First-principles data

InCrF6 in #148, (10-14) facet, outermost layer F, subsurface F and InCrF2, from the bulk band edges / HSE06 / surface ionization energy 10.2 eV
Ca2RhCuIn in #44 / r²SCAN / electrons per atom (filled shells, Rh 4d) 8.8 / band centre from the Fermi level (filled shells, Rh 4d) -1.97 eV / electrons per atom (filled shells, Cu 3d) 9.8 / band centre from the Fermi level (filled shells, Cu 3d) -3.12 eV / electrons per atom (filled shells, In 5s) 1.5 / band centre from the Fermi level (filled shells, In 5s) -5.84 eV
Sc2IrPdIn4 in #38 / r²SCAN / colour CIELAB (L*) 76 / colour CIELAB (a*) 3 / colour CIELAB (b*) 0.00 / colour CIELAB (C*) 3
KAu3Sn3 in #59 / r²SCAN / volume 24 Å³/atom; vs lab value: volume = 23.64 Å³/atom (293 K, diffraction)